r²SCAN+rVV10 with HSE06 band edges predicts that an In vacancy (V_In) in CdInAsS (R3m) (in the growth limit that most favours this defect) (remark: further charges may be stable) has a formation energy at the VBM for charge state +1 of 1.77 eV, a formation energy at the VBM for charge state -1 of 3.38 eV, a formation energy at the VBM for charge state -2 of 4.06 eV and a formation energy at the VBM for charge state -3 of 5.11 eV.

DFT-HSE06 gives CaMnO₂ (Pmmn) a theoretical band gap of 3.78 eV.

r²SCAN+U gives low-temperature 4H-strontium manganite a linear strain along a (%) per 1% increase in volume of 0.37, a relative change in lattice constant b (%) for a volume expansion of 1% of 0.35 and a % change in c per 1% change in cell volume of 0.28.

DD-r²SCANH gives BaScGeF (P4/nmm) (biaxial ε∥ = -1%, (110) plane) a theoretical band gap of 1.58 eV.

r²SCAN+rVV10 shifted to the HSE06 gap gives Na₃Tl₃HgBr₈ (R3̄m) a refractive index at 589 nm (E ⊥ c) of 2.01 and an index of refraction for c-polarized light (589 nm) of 2.09.

r²SCAN+rVV10 gives C₁₉H₁₅F₃N₂ (P1̄) an average net Bader charge per C atom of 0.14 e, an average net Bader charge per H atom of 0.06 e, an average net Bader charge per N atom of -0.77 e and an average net Bader charge per F atom of -0.68 e.

SCAN+rVV10 predicts that Ti₂MnIr₂CuGa₂ (P4̄m2) has a D(E) averaged from about 0.4 eV below to about 0.4 eV above EF of 0.332 states/eV per atom.

DFT-HSE06 gives the (100) surface of CuAuSe4 (P21/m) (ending in Cu over Se, from the bulk band edges) an E_vac − E_VBM of 4.87 eV.

DFT-r2SCAN predicts that Ca₂ZrSi₄O₁₂(001) (P2₁/m) (terminated by O over 2 O, from the bulk band edges) has a CBM depth below vacuum of 1.45 eV.

DFT-HSE06 predicts that nickel orthotellurate (R3) has a local spin moment on Ni of 1.71 μ_B. In experiments on it, the ordered moment is 2.03 μB (for Ni, neutron powder diffraction).

DFT-r2SCAN gives BaCu₂Se₂ (Fddd) an elastic constant C44 of 19.5 GPa, an elastic constant C55 of 10.7 GPa and an elastic constant C66 of 38.2 GPa.

r²SCAN+U gives KCr₄O₈ (I4/m) a total magnetic moment per atom of 0.69 Bohr magnetons per atom. Experimentally, KCr4O8 (I4/m) has a saturation moment per atom of 0.68 μB.

DFT-r2SCAN predicts that BaInSn6 (Amm2) has a NN Sn–Sn separation of 3.04 Å, an In–Sn nearest-neighbor distance of 3.15 Å and a Ba–Sn nearest-neighbor distance of 3.56 Å.

DFT-r2SCAN predicts that ScMgRh₄Al₂ (P4/mmm) has an electron–phonon coupling constant λ of 0.08, a relative contribution of the three lowest phonon branches to λ of 28 %, a superconducting Tc of 0.00 K, a superconducting critical temperature Tc (anisotropic calculation) of 0.00 K, a phonon-enhanced Sommerfeld coefficient of 4.3 mJ/(K² mol of formula units) and an electronic density of states N(EF) for both spin directions of 0.21 per eV per atom.

r²SCAN+rVV10 gives amorphous Si84Ti16 oxide (remark: a learned potential made the glass; this method failed its lab check; its conductivities tend to be low) an Allen–Feldman κ at 100 K of 0.486 W/(m·K), an Allen–Feldman κ at 150 K of 0.659 W/(m·K), an Allen–Feldman κ at 200 K of 0.777 W/(m·K), an Allen–Feldman κ at 250 K of 0.861 W/(m·K), an Allen–Feldman κ at 400 K of 1.01 W/(m·K) and an Allen–Feldman κ at 500 K of 1.07 W/(m·K).

DFT-r2SCAN predicts that Mg₃Pt₂Ga₃ (Cmcm) has an ε2^inter(0.5 eV) of 131, an ε2^inter(0.75 eV) of 80, an ε2^inter(1 eV) of 44, an ε2^inter(1.25 eV) of 29, an ε2^inter(1.5 eV) of 22 and an ε2^inter(2 eV) of 14.